1. BaCoF6 [R-3m]: r2SCAN+rVV10 enthalpy of formation -2.85 eV per atom
2. Lu(SeO3)F [P21/c]: r²SCAN bulk-to-shear modulus ratio 1.50, longitudinal sound velocity 4.54 km s⁻¹, transverse sound velocity 2.70 km s⁻¹, Debye sound velocity vD 2.99 km s⁻¹, ΘD 379 K, κ_min 1.0 W/m·K
3. LaNbIr2Al [I-4m2]: r²SCAN dip position in the reflection spectrum 570 nm, reflectivity at the bottom of the spectral dip 45 %
4. LaNi10Si2 [P4/nmm]: r²SCAN Fermi-level DOS projected onto La 5d orbitals (per eV per La atom) 0.15, Fermi-level DOS projected onto La 4f orbitals (per eV per La atom) 0.044, Fermi-level DOS projected onto Ni 3d orbitals (per eV per Ni atom) 0.62, Fermi-level DOS projected onto Si 3p orbitals (per eV per Si atom) 0.20
5. Ga3GeCN3(001) [Pm]: r²SCAN (remark: may be polar) surface energy per unit area 1.88 J m⁻²
6. MgAu4ZnAl2 [R-3m]: r²SCAN imaginary part of the interband dielectric function at 3 eV 5.8, imaginary part of the interband dielectric function at 5 eV 2.7
7. CsMgFeF6 [Imma]: r2SCAN+U density ρ 3.91 g/cm3, formation energy with respect to competing phases -19 meV per atom
8. Mg30ZnTiO32 [P4/mmm]: r2SCAN+U hull distance 39 meV per atom, density ρ 3.75 g/cm3
9. NO2 [Im-3], at 3 GPa: rVV10 V/N 11.2 Å3/atom [expt.: NO2 (Im-3) at ambient pressure: volume 12.94 Å³/atom (100 K, diffraction)]
10. EuCd2P2 [P-3m1]: r²SCAN imaginary part of the interband dielectric function at 0.5 eV 11, imaginary part of the interband dielectric function at 0.75 eV 7.5, imaginary part of the interband dielectric function at 1 eV 6.1, imaginary part of the interband dielectric function at 1.25 eV 3.6, imaginary part of the interband dielectric function at 1.5 eV 2.9, imaginary part of the interband dielectric function at 2 eV 3.9
11. AgMnO3 [Cmmm]: r2SCAN+U average Bader volume per Ag atom 14.8 Å3, average Bader volume per Mn atom 6.9 Å3, average Bader volume per O atom 10.9 Å3
12. Al2SeSCl2 [Pm], uniaxial strain ∥ [010]: -2.4%: G0W0+BSE Eb (lowest direct exciton) 0.502 eV, power reflection coefficient at 589 nm 11.32 %, refractive index n (λ = 589 nm) 2.014
13. Mg0.5Cd0.5Se [P63mc], disordered solid solution: HSE06 calculated electronic band gap Eg with SOC included 2.41 eV, calculated band gap bowing parameter 0.47 eV
14. SnGe3S4 [P3m1]: rVV10 enthalpy of formation -0.40 eV per atom
15. TlPuTe2 [R-3m]: r2SCAN+rVV10 bulk modulus K 33 GPa
16. Sn6S2OTe3 [C2/m]: PET-MAD-S 1.6 (machine-learned potential) V/N 26.6 Å3/atom